Simulation summary

Calculations on C22H28K2O14 [P-1] with r2SCAN+rVV10 shifted to the HSE06 gap yield a refractive index at long wavelengths of 1.70, an electronic permittivity of 2.89, a refractive index at 589 nm of 1.74, a birefringence at long wavelengths of 0.225, a birefringence at 589 nm of 0.257 and a Abbe number of 21. Calculations on YbB2O4 [Pbcn] with r2SCAN yield a resistivity times mean free path along worst axis of 555 ×10⁻¹⁶ Ω m². With r2SCAN+rVV10, we obtain for Pbcn W2C(111) on Im-3m W(110) a work of separation of 5.21 J/m², a shortest distance across of 2.21 Å and a contact potential of -0.587 eV. With r2SCAN, we obtain for Hf2ZrNi4Sb4 [I-42m] a mean electron mass of 0.85 m_e. With B3LYP, we obtain for InPS4 [I-4] a lattice constant a of 5.943 Å and a lattice constant c of 9.294 Å. As measured, InPS4 (I-4) has a = 5.6, c = 9.02 Å (structure determination). With B3LYP, we obtain for seligmannite (PbCuAsS3) (on the r2SCAN structure) a calculated least direct gap of 2.09 eV. When it is measured, the band gap is 1.33 eV (295 K). With HSE06, we obtain for Va_As in CuAsO4 [C2/m] (remark: further charges may be stable) a transition level above valence band (+1/0) of 0.83 eV, a transition level below conduction band (+1/0) of 1.32 eV, a transition level above valence band (0/-1) of 1.04 eV, a transition level below conduction band (0/-1) of 1.11 eV, a transition level above valence band (-1/-2) of 1.80 eV and a transition level below conduction band (-1/-2) of 0.35 eV. Calculations on bcc V with optB88-vdW yield an isotropic shear modulus of 20.1 GPa, an isotropic Young's modulus of 58.1 GPa, an isotropic Poisson's ratio of 0.448, an elastic constant C11 of 266 GPa, an elastic constant C12 of 146 GPa and an elastic constant C13 of 146 GPa. When it is measured, the shear modulus is 46.7 GPa (A2), the Young's modulus is 130 GPa (293 K), the Poisson's ratio is 0.365 (isotropic mean value), the C11 is 228 GPa (cubic, single crystal, 293 K) and the C12 is 119 GPa (single crystal, 300 K). With optB86b-vdW, we obtain for K2CaZrS4 [P2/m] a calculated smallest direct gap of 1.101 eV. Calculations on Bi2Te3 [C2/m] with r2SCAN+rVV10 yield a mean Bader basin volume (Bi) of 28.5 Å³ and a mean Bader basin volume (Te) of 38.8 Å³. Calculations on the (100) surface of CsCoCl3·2H2O [Pcca] (ending in half a plane of CsCl over H) with r2SCAN+U yield an outer atoms move out from slab middle (Cs) of -0.25 Å and an outer atoms move out from slab middle (Cl) of -0.09 Å. With r2SCAN, we obtain for Na3Ir2O6 [R-3] an electron density of states mass of 5.1 m_e, an effective density of conduction states at 300 K of 2.9e+20 per cm³, a distance to the next conduction band of its spin of 0.00 eV, a distance to the conduction bottom of the other spin of 0.12 eV, a hole mass of 1.5 m_e and a hole density of states mass of 2.5 m_e. With r2SCAN, we obtain for Ba2Zn3GaGe4 [P-4m2] a bulk modulus of 60 GPa. Calculations on NaRbTa2S4 [P-3m1] with PBEsol yield an energy of formation of -1.21 eV/atom. With r2SCANh, we obtain for CaCdTi2O6 [Pm] an energy of formation of -3.01 eV/atom. With r2SCAN, we obtain for Pt2CdZn [P4/mmm] a mean interband ε2 from 800 to 2500 nm of 14.